First-principles data

Crystal & Symmetry & Case & Theory & Remark & Formation energy [eV atom⁻¹] & experiment \\
\hline
ordered YHf$_{0.5}$Ti$_{0.5}$C$_4$ & Pmmm, no. 47 & m/n superlattice, m = 1, n = 1 & MS2 & doubtful: it includes the strain energy of another functional's geometry & 0.2 & - \\
Cr2S3 & R-3c & - & DFT (r2SCAN) & - & -1.0 & Cr2S3 (phase not stated): formation enthalpy = -0.954 eV/atom (298 K) \\
orthorhombic NaInC$_{2}$O$_{6}$ & Pbcn, #60 & - & hybrid DFT (HSE06) & - & -1.6 & - \\
monoclinic PtLiKSe$_{3}$ & C2/m, #12 & - & vdW-DF-cx & - & -0.7 & - \\
orthorhombic Pb$_{2}$BiO$_{6}$P & Pnma, #62 & - & DFT (r2SCAN) & - & -1.8 & - \\
orthorhombic CoReB & Pnma, #62 & - & DFT (PBE) & - & -0.3 & - \\
tetragonal MnCuKS$_{2}$ & I$\bar{4}$m2, #119 & - & DFT (PBE) & - & -0.8 & - \\
rhombohedral PtPbF$_{6}$ & R$\bar{3}$, #148 & - & DFT (PBE) & - & -1.8 & - \\
WI2Cl4 & C2/m & - & HSEsol & - & -0.6 & - \\
zincblende ZnO & - & - & DFT (r2SCAN) & - & -1.6 & ZnO (P63mc): formation enthalpy = -83.17 kcal/mol (powder, 298 K, inactive, BET 0.5 m2/g) \\
hexagonal AlLi$_{4}$B$_{6}$ & P$\bar{6}$m2, #187 & - & DFT (r2SCAN) & - & -0.2 & - \\
trigonal MoBaO$_{4}$ & P3, #143 & - & DFT (r2SCAN) & - & -2.6 & MoBaO4 (scheelite, tetragonal, I41/a): formation enthalpy = -1550 kJ/mol (powder, 298.15 K, solution calorimetry) \\
Bi3TeBr7 & P3m1 & - & HSE06+D3 & - & -0.7 & - \\
rhombohedral Bi$_{2}$Au$_{3}$K$_{3}$ & R$\bar{3}$m, #166 & - & r²SCAN+rVV10 & - & -0.4 & - \\
antiperovskite Ni$_{3}$FeN & - & - & DFT (PBE) & - & 0.1 & - \\
monoclinic ThAu$_{2}$SrO$_{4}$ & C2/m, #12 & - & hybrid DFT (HSE06) & - & -2.2 & - \\
Nd3AgSiS7 & P63 & - & r²SCAN+rVV10 & - & -1.8 & - \\
cubic Cr$_{3}$Si & Pm$\bar{3}$n, #223 & - & DFT (PBEsol) & - & -0.4 & formation enthalpy = -33.7 kcal/mol (298 K) \\
MgZnSe2 & R-3m & - & DFT (PBEsol) & - & -0.8 & - \\
manganese tungstate & #88 & - & r²SCAN+U & - & -2.2 & MnWO4 (monoclinic, P2/c): formation enthalpy = -1305 kJ/mol (298 K) \\
3R-Nb$_{2}$CS$_{2}$ & - & - & r²SCAN+D3 & - & -1.0 & - \\
orthorhombic Al$_{2}$BaS$_{4}$ & Ama2, #40 & - & r²SCAN+rVV10 & - & -1.7 & - \\
HoTl2In4 & Cmmm & - & DFT (r2SCAN) & - & -0.3 & - \\
cubic Al$_{3}$Cu & Pm$\bar{3}$m, #221 & - & PET-OMAD-S (machine-learned potential) & - & 0.0 & - \\
orthorhombic Ag$_{2}$S & Cmcm, #63 & - & r²SCAN+rVV10 & - & -0.1 & Ag2S (α): formation enthalpy = -32.6 kJ/mol (298.15 K) \\
cubic Hf$_{3}$Ge & Pm$\bar{3}$n, #223 & - & PET-OMAD-S (machine-learned potential) & - & -0.3 & - \\
tetragonal AlMn$_{2}$La$_{2}$Ge$_{3}$ & I$\bar{4}$m2, #119 & - & DFT (r2SCAN) & - & -0.7 & - \\
UNiSbN & P4/nmm & - & r²SCAN+rVV10 & - & -1.0 & - \\
CuBr & P6422 & - & rev-vdW-DF2 & - & -0.2 & CuBr (F-43m): formation enthalpy = -25.3 kcal/mol, or -0.549 eV/atom (298 K) \\
PtGe & P63/mmc & - & DFT (r2SCAN) & - & -0.4 & PtGe (Pnma): formation enthalpy = -90.79 kJ/mol, or -0.4705 eV/atom (direct synthesis calorimetry) \\
tetragonal GaZnTlS$_{4}$ & I$\bar{4}$, #82 & - & r²SCAN+rVV10 & - & -0.6 & - \\
rhombohedral GaSiSe & R$\bar{3}$m, #166 & - & HSE06+D3 & - & -0.4 & - \\